HSE run on m-HfO2, C_O–Ta_Hf pair finished: metastable transition level above valence band (+2/+1) = 2.69 eV, metastable transition level below conduction band (+2/+1) = 3.00 eV, metastable transition level above valence band (+1/0) = 2.64 eV, metastable transition level below conduction band (+1/0) = 3.05 eV, metastable transition level above valence band (0/-1) = 2.62 eV, metastable transition level below conduction band (0/-1) = 3.07 eV
r2SCAN+U run on Ni6OF11 in Cm, monoclinic finished: Neel temperature = 54 K, mean field temperature = 225 K, Curie Weiss temperature = 35 K, magnon bandwidth = 76 meV, fastest magnon speed = 4.8 km/s, slowest magnon speed = 1.6 km/s
r²SCAN run on Eu2HoTaO6 in P21/c, at 600 K finished: frequency below which heat is carried (50%) = 51 cm-1, frequency below which heat is carried (90%) = 169 cm-1
HSE run on Mg3Cu2In in P4/mmm, tetragonal, (001)-plane biaxial strain: +0.75% (remark: doubtful: this method may have relaxed the cell to another structure than the given one) finished: lowest optical phonon at the zone centre (negative if imaginary) = 65.94 cm⁻¹
r2SCAN+rVV10 run on Pnma YAlO3(001) with a Cmcm ScSi(001) overlayer finished: shortest distance across = 1.97 Å, interface dipole = 0.50 eV
r2SCAN+SOC run on ordered Ta0.25Nb0.75Ru in P4/mmm, tetragonal, (110) surface plane, d_slab = 10.7 Å (remark: doubtful: it includes the strain energy of another functional's geometry) finished: surface energy = 2.5 J/m2
r2SCAN+rVV10 run on CsCuThTe3 in Cmcm, (011) surface finished: surface energy = 0.4 J/m2
r²SCAN run on Sc2Cu4Ga3Al in P-4m2, tetragonal finished: shear modulus = 27.3 GPa, Young's modulus = 75.7 GPa, Poisson ratio = 0.38, density = 6.15 g/cm³, hydrostatic bulk modulus = 108 GPa, universal anisotropy index = 2.8
r²SCAN run on Ir3Ge7-type Mo3Sb7 finished: mean phonon frequency (Mo) = 192 cm-1, mean phonon frequency (Sb) = 117 cm-1
LDA run on CuCo2Al3 in P4/mmm, tetragonal, constrained to the AgCo2Al3 lattice finished: density of states within about 0.2 eV of the Fermi level = 0.449 states/eV per atom
SevenNet-l3i5 (machine-learned potential) run on La3CoSn in Pm-3m, cubic, (111)-plane biaxial strain: -0.8% finished: energy relative to the unstrained cell = 0.707 meV/atom, mean in-plane stress, positive in tension = -0.458 GPa
r2SCAN+rVV10 run on Sr2MgBi2 in Cmc21, orthorhombic finished: rms displacement along one axis at 298 K (Sr) = 0.134 Å, rms displacement along one axis at 298 K (Mg) = 0.125 Å, rms displacement along one axis at 298 K (Bi) = 0.120 Å
r2SCAN+rVV10 run on P63/mmc MoTe2(0001) with a C2/m MgV2O6(001) overlayer, coincidence cell 2 finished: work of separation = 0.283 J/m², shortest distance across = 3.15 Å, interface dipole = 0.316 eV
r²SCAN run on Zr5CuSb3 in P63/mcm, hexagonal finished: rms displacement at 298 K (Zr, c) = 0.070 Å, rms displacement at 298 K (Zr, perpendicular to c) = 0.070 Å, rms displacement at 298 K (Cu, c) = 0.103 Å, rms displacement at 298 K (Cu, perpendicular to c) = 0.082 Å, rms displacement at 298 K (Sb, c) = 0.075 Å, rms displacement at 298 K (Sb, perpendicular to c) = 0.067 Å
r²SCAN run on La2Zn4InAl3 in P-4m2, tetragonal finished: formation energy = -0.5 eV/atom
r2SCAN+rVV10 with HSE06 band edges run on rhombohedral Bi2Te3 in R-3m, rhombohedral, Te_Bi finished: zero phonon line (electron capture at charge 0) = 0.49 eV, relaxation energy (electron capture at charge 0) = 0.40 eV, mean phonon energy (electron capture at charge 0) = 6 meV, lower bound on the Huang Rhys factor (electron capture at charge 0) = 61.3, classical barrier to nonradiative capture (electron capture at charge 0) = 0.01 eV
r²SCAN run on CaAu2P4 in Fddd finished: mean Bader basin volume (Ca) = 14.8 Å³, mean Bader basin volume (Au) = 27.6 Å³, mean Bader basin volume (P) = 20.2 Å³
r2SCAN+rVV10 shifted to the HSE06 gap run on KNaSrBr4 in Imma finished: onset of direct absorption at 1 per μm = 5.37 eV, calculated onset above band gap = 0.13 eV, onset of direct absorption at 10 per μm = 6.71 eV, direct absorption at 589 nm = 0.00 per μm, efficiency of an ideal solar cell 0.5 μm thick by direct absorption = 0.0 %
r²SCAN run on Cu2HfSe2S in C2/m, monoclinic finished: nearest neighbours (Cu–S) = 2.34 Å, nearest neighbours (Cu–Se) = 2.40 Å, nearest neighbours (Hf–S) = 2.50 Å
LDA run on ordered Ge0.875Si0.125 in Pm, monoclinic, neutral V_Ge (site 4 of 7), 32-site supercell, μ_Si at the Si-rich limit (remark: doubtful: it includes the strain energy of another functional's geometry) finished: formation energy = 2.6 eV
GGA-PBEsol run on Pb5S2Se2Te in R3m, rhombohedral, +1% strain applied along the [0001] axis (remark: without LO-TO splitting) finished: highest zone-center phonon frequency = 218 cm-1
r2SCAN+rVV10 run on ZrVTe4 in P-1, triclinic finished: density = 6.16 g/cm³, energy above competing phases = 154 meV/atom, cohesive energy = 4.14 eV/atom, states at Fermi level = 0.36 per eV per atom
r2SCAN+SOC run on K3Ag3As2 in R-3m, rhombohedral, free holes finished: highest power factor over relaxation time (with a coefficient of at least 100 microvolt per K, 300 K) = 5.9 ×10¹⁰ W/(m K² s)
r2SCAN+SOC run on Ag2ScInO4 in P-3m1 (remark: The undoped crystal's own electrons and holes change the coefficient by 10 μV/K or more up to 10¹⁸ per cm³ at 900 K, and the second set's often at heavier doping and lower temperature too. Those values hang on the gap, and on giving electrons and holes the same relaxation time. r2SCAN usually makes a gap too narrow. HSE06 gives these bands a gap of 2.16 eV) finished: undoped conductivity over relaxation time (900 K) = 0.0064 ×10¹⁸ per Ω m s
r2SCAN shifted to the HSE06 gap+SOC run on NaPbLaBr6 in P-31c finished: onset of direct absorption at 1 per μm = 3.87 eV, calculated onset above band gap = 0.37 eV, onset of direct absorption at 10 per μm = 4.06 eV, direct absorption at 589 nm = 0.00 per μm, efficiency of an ideal solar cell 0.5 μm thick by direct absorption = 0.1 %
r2SCAN+U run on FeSb3(PO4)6 in R3, rhombohedral finished: sizes of spin moments (with spin-orbit coupling, Fe) = 4.10 μB, net spin moment (with spin-orbit coupling) = 5.00 μB per formula unit
r²SCAN run on Hf3Cu2Ga4 in Cm, monoclinic finished: electrons per atom (filled shells, Ga 4p) = 2.5, band centre from the Fermi level (filled shells, Ga 4p) = -3.43 eV
r²SCAN run on SrCa2SiO in P4/mmm, tetragonal finished: field gradient Vzz (Sr) = -6.25 ×10²¹ V/m², field gradient's asymmetry (Sr) = 0.00, quadrupole coupling size (Sr) = 46.1 MHz, highest NQR line (Sr) = 7.68 MHz, field gradient Vzz (Ca) = -4.20 ×10²¹ V/m², field gradient's asymmetry (Ca) = 0.01
HSE06+SOC run on Bi2Si3O9 in P63/m, hexagonal, conduction electrons finished: Seebeck coefficient at 600 K (doping 1e+18 per cm³) = -646 μV/K, Seebeck coefficient at 600 K (doping 1e+19 per cm³) = -448 μV/K, Seebeck coefficient at 600 K (doping 1e+20 per cm³) = -255 μV/K, Seebeck coefficient at 600 K (doping 1e+21 per cm³) = -94 μV/K
r2SCAN+rVV10 run on Cmcm TiSi2(010) with an I4/mmm WSi2(001) overlayer finished: work of separation = 3.44 J/m², shortest distance across = 2.36 Å, contact potential = 0.838 eV
r²SCAN run on CeCu2Si2 in I4/mmm finished: volume = 16 Å³/atom; vs measured: volume 16.59 Å³/atom (198 K, diffraction)
r²SCAN run on CuV3(PO4)6 in R3, rhombohedral finished: nearest neighbours (P–O) = 1.50 Å, nearest neighbours (V–O) = 1.81 Å, nearest neighbours (Cu–O) = 1.94 Å